Calculated properties

1. trigonal Li₂Sr₄Mg₆N₇ [P3m1, No. 156]: r2SCAN+rVV10 average volume per atom 15.1 Å³ per atom
2. 3R-CaSi₂, -2.4% uniaxial strain along [1-100]: PBEsol average volume per atom 21.6 Å³ per atom [measured: unstrained CaSi2 (P-3m1): volume 22.25 Å³/atom (diffraction)]
3. orthorhombic Hf₃ZnN [Cmcm, No. 63]: r2SCAN+rVV10 average volume per atom 16.1 Å³ per atom
4. tetragonal CsRbGa₂O₄ [I4̄, No. 82]: r2SCAN average volume per atom 17.1 Å³ per atom